Calculated properties

r²SCAN+rVV10 predicts that BaAg2SiSe2S2 (space group C2) (remark: without LO-TO splitting) has a maximum zone-center phonon frequency (no LO-TO splitting) of 510 cm⁻¹. PBEsol predicts that B$_{2}$AsN (space group P$\bar{4}$m2) (at 4 GPa) (remark: without LO-TO splitting) has a maximum zone-center phonon frequency (no LO-TO splitting) of 850 cm⁻¹. HSE06 gives V$_{2}$CuRuNi$_{2}$Ga$_{2}$ (space group C222) (remark: without LO-TO splitting) a maximum zone-center phonon frequency (no LO-TO splitting) of 295 cm⁻¹. PET-OMAD-S (machine-learned potential) predicts that Pd5Zn2Si (space group Pbam) (remark: without LO-TO splitting) has a maximum zone-center phonon frequency (no LO-TO splitting) of 353 cm⁻¹. r2SCAN predicts that Ni$_{3}$S$_{4}$ (space group Fd$\bar{3}$m) (remark: without LO-TO splitting) has a maximum zone-center phonon frequency (no LO-TO splitting) of 407 cm⁻¹. Measurements on Ni3S4 (Fd-3m) find a highest zone-centre phonon of 375 cm⁻¹ (Raman). PBEsol predicts that NbVAu$_{2}$ (space group P4/mmm) (remark: without LO-TO splitting) has a maximum zone-center phonon frequency (no LO-TO splitting) of 210 cm⁻¹. HSE06 predicts that BaGeAs$_{8}$O$_{12}$F$_{6}$ (space group P2/m) (remark: without LO-TO splitting) has a maximum zone-center phonon frequency (no LO-TO splitting) of 817 cm⁻¹. r2SCAN gives Ca$_{2}$CuNSe (space group P4/mmm) (remark: without LO-TO splitting) a maximum zone-center phonon frequency (no LO-TO splitting) of 666 cm⁻¹. HSEsol gives PtAg$_{3}$ (space group Pm$\bar{3}$m) (+1% uniaxial strain along [111]) (remark: without LO-TO splitting) a maximum zone-center phonon frequency (no LO-TO splitting) of 185 cm⁻¹. SevenNet-0 (machine-learned potential) predicts that SnGeSi$_{6}$ (space group Pmm2) (+3% shear strain between [010] and [001]) (remark: without LO-TO splitting) has a maximum zone-center phonon frequency (no LO-TO splitting) of 421 cm⁻¹. r2SCAN gives BaScB$_{2}$O$_{6}$ (space group R$\bar{3}$) (remark: without LO-TO splitting) a maximum zone-center phonon frequency (no LO-TO splitting) of 1280 cm⁻¹. PBEsol gives LaAu5F8 (space group I-4m2) (on the lattice of LaAg5F8) (remark: without LO-TO splitting) a maximum zone-center phonon frequency (no LO-TO splitting) of 443 cm⁻¹. r2SCAN predicts that CaS$_{2}$ (space group I4/mcm) (remark: without LO-TO splitting) has a maximum zone-center phonon frequency (no LO-TO splitting) of 492 cm⁻¹. MACE-MPA-0 (machine-learned potential) predicts that InAlP$_{2}$ (space group Pmmn) (remark: without LO-TO splitting) has a maximum zone-center phonon frequency (no LO-TO splitting) of 285 cm⁻¹. PET-OMat-S (machine-learned potential) gives TaNb$_{5}$W$_{4}$Al$_{2}$ (space group I4mm) (remark: without LO-TO splitting) a maximum zone-center phonon frequency (no LO-TO splitting) of 315 cm⁻¹. r2SCAN gives In$_{3}$PAs$_{2}$ (space group P6$_{3}$mc) (remark: without LO-TO splitting) a maximum zone-center phonon frequency (no LO-TO splitting) of 326 cm⁻¹.